r²SCAN run on rhombohedral LaKTe2 in R3m finished: average volume per atom = 39.8 A^3/atom; vs lab value: LaKTe2 (R-3m): volume 38.36 Å³/atom (diffraction)
r²SCAN run on monoclinic RuNaRbO4 in P21/m finished: energy above the convex hull = 59 meV/atom, atomisation energy per atom = 4.20 eV/atom, calculated density = 3.55 g cm⁻³
r²SCAN run on trigonal ordered ZnSe0.2S0.8 in P3m1, at 600 K finished: phonon thermal conductivity = 8.2 W m-1 K-1, isotope-pure lattice thermal conductivity (LTC) = 8.4 W m-1 K-1, lattice thermal conductivity including grain-boundary scattering (100 nm grains) = 4.0 W m-1 K-1, lattice thermal diffusivity = 4.1 mm²/s, volumetric specific heat at constant volume = 2.00 MJ/(m³ K), heat-capacity-weighted anharmonic linewidth (% of frequency) = 4.1
r²SCAN run on trigonal FeKIO6 in P312 finished: atomisation energy per atom = 3.66 eV/atom, calculated density = 3.98 g cm⁻³, formation energy per atom including spin-orbit coupling = -1.000 eV/atom
r²SCAN run on trigonal Pt2CaO6 in P-31m finished: shortest Pt–O bond length = 1.97 Å, shortest Ca–O bond length = 2.36 Å
r2SCAN+rVV10 run on NbPd3(101)/NaInSe2(01-12) (remark: this method failed a lab check: work of separation) finished: work per unit area to separate the interface into two free surfaces = 2.50 J m⁻²
r2SCAN with spin–orbit coupling run on hexagonal ZnSrOTe in P63mc, n-type carriers finished: maximum power factor divided by relaxation time at 300 K with a Seebeck coefficient magnitude of at least 100 μV/K = 1.9 ×10¹⁰ W/(m K² s)
r2SCAN+rVV10 run on Ba2Rh3AgBi4 in P-4m2 finished: resistivity–mean free path product along the worst axis = 31.5 ×10⁻¹⁶ Ω m²
r²SCAN run on Sc2RuGa2 in C2/m, 99Ru Mössbauer spectrum finished: δ(Ru) relative to metallic Ru = -0.18 mm/s, nuclear quadrupole coupling constant of ruthenium = -0.68 mm/s, principal EFG component V_zz at the Ru site = -8.72 ×10²¹ V/m², EFG asymmetry parameter η at the Ru site = 0.61
r2SCAN+rVV10 run on monoclinic Pb2VI6 in C2/m finished: hole conductivity effective mass (directional harmonic mean) = 1.199 m₀, largest single-site spin moment (m_max) = 2.810 μ_B
r2SCAN+U run on tetragonal NiCs3F7 in P4/mbm, (100) surface, top layer Cs, then F, from the bulk band edges finished: surface electron affinity χ = 4.77 eV
GGA-PBEsol run on PtGaSi in F-43m, Sb substituting for Si, 1 in 8 finished: electronic density of states near the Fermi level (within about 0.4 eV) = 0.292 states/eV per atom
r2SCAN, of the electrons alone, at long wavelengths run on SrAl2ThO6 in I4/mmm finished: refractive index = 2.016, birefringence δ = 0.013
r2SCAN+U run on monoclinic InVP2O8 in C2/m finished: mean In on-site force constant = 251 N/m, mean V on-site force constant = 329 N/m, mean P on-site force constant = 986 N/m, mean O on-site force constant = 349 N/m
r²SCAN run on LaPO4 in P6222 finished: principal EFG component V_zz at the O site = 7.62 ×10²¹ V/m², EFG asymmetry parameter η at the O site = 0.18, magnitude of the O quadrupole coupling constant = 4.72 MHz, maximum oxygen nuclear quadrupole resonance (NQR) frequency = 1.41 MHz
r2SCAN with spin–orbit coupling run on orthorhombic ZnP2 in Pna21, hole carriers finished: thermopower at 900 K for a doping level of 1e+18 cm⁻³ = 770 uV/K, thermopower at 900 K for a doping level of 1e+19 cm⁻³ = 572 uV/K, thermopower at 900 K for a doping level of 1e+20 cm⁻³ = 376 uV/K, thermopower at 900 K for a doping level of 1e+21 cm⁻³ = 194 uV/K
r²SCAN run on FeIr in I41/amd finished: interband ε_2 at 0.5 eV = 90, interband ε_2 at 0.75 eV = 60, interband ε_2 at 1 eV = 51, interband ε_2 at 1.25 eV = 51, interband ε_2 at 1.5 eV = 56, interband ε_2 at 2 eV = 43
r2SCAN+U and HSE06 run on NiAu2F8 in P21/c finished: strongest IR peak position = 562 1/cm, intensity of the strongest IR band = 776 km/mol, combined IR intensity of all vibrational modes = 1981 km/mol, ω_LO,max = 654 1/cm
DD-RSH-CAM run on monoclinic WO3 in P21/c, O-site vacancy (VO), site 4e at 0.22 0.04 0.51 (remark: further charges may be stable) finished: (+/2+) charge transition level above the VBM = 3.23 eV, (+/2+) charge transition level below the CBM = 0.51 eV
r2SCAN+U run on MgFeVO4 in P41 finished: heat of formation = -2.39 eV/atom
r²SCAN run on cubic Mn2NiS4 in Fd-3m finished: EFG asymmetry parameter η at the S site = 0.00, magnitude of the S quadrupole coupling constant = 2.03 MHz, maximum sulfur nuclear quadrupole resonance (NQR) frequency = 1.02 MHz
r2SCAN shifted to the HSE06 gap run on monoclinic VNpKO6 in C2 finished: principal index of refraction at λ = 589 nm with vibration direction 26° from c = 1.71, index of refraction at 33° to the a-axis for a wavelength of 589 nm = 1.90, refractive index along the b axis at 589 nm = 1.91
r²SCAN run on monoclinic Ag5YBa2S6 in C2/m finished: bandgap pressure coefficient α_P = -38.1 meV/GPa, theoretical change in band gap per unit volumetric strain = 2.16 eV, inverse volume compressibility = 56.7 GPa
r2SCAN with HSE06 band edges run on monoclinic ZnTiB2O6 in P21/c, F-on-O substitution (FO), site 4e at 0.06 0.67 0.9 (remark: further charges may be stable) finished: no-phonon line energy for hole trapping by the defect in charge state 0 = 3.35 eV, d_FC (hole capture, initial charge state 0) = 0.80 eV, mean phonon energy E_ph for capture of a hole by the 0 charge state = 104 meV, Huang–Rhys factor S (lower bound, hole capture, q = 0) = 7.7, classical hole capture barrier (q = 0) = 2.03 eV, emission peak energy for radiative hole capture in charge state 0 = 2.55 eV
r²SCAN run on orthorhombic AuCu4Ge in Imma finished: principal EFG component V_zz at the Ge site = -9.68 ×10²¹ V/m², EFG asymmetry parameter η at the Ge site = 0.63, magnitude of the Ge quadrupole coupling constant = 45.9 MHz, maximum germanium nuclear quadrupole resonance (NQR) frequency = 7.40 MHz
r2SCAN+U run on tetragonal RuCrGaO6 in P42nm finished: bandgap pressure coefficient α_P = 7.7 meV/GPa, theoretical change in band gap per unit volumetric strain = -1.83 eV, theoretical volume deformation potential of the minimum direct band gap = -2.23 eV, d ln μ/d ln V of the magnetic moment μ = 0.42, inverse volume compressibility = 237 GPa
RPBE run on monazite CePO4 finished: theoretical minimum direct band gap = 0.30 eV
r²SCAN run on monoclinic Sn2Au3Si in C2/c finished: perceptual lightness L* = 83, a* = -1, color parameter b* = 5, CIELAB chroma = 5
r2SCAN+U run on monoclinic CoCuNaO4 in P2/m finished: heat of formation = -1.07 eV/atom
r²SCAN run on crystalline W3Pt/a-ZrO2 gate stack, with 4.5 O/nm² at the interface (remark: a learned potential made the glass; this method failed its lab check) finished: Φ_m,eff = 4.477 eV
r²SCAN run on orthorhombic InSc2N3 in Pmmm, neutral N-site vacancy (VN) (site 1 of 4), 24-atom cell finished: mean outward displacement of first-shell atoms from the defect site = 0.050 Å, largest displacement magnitude among host-lattice atoms = 0.131 Å
DSH run on orthorhombic SnHf2GeO8 in Cmmm finished: theoretical bandgap = 4.80 eV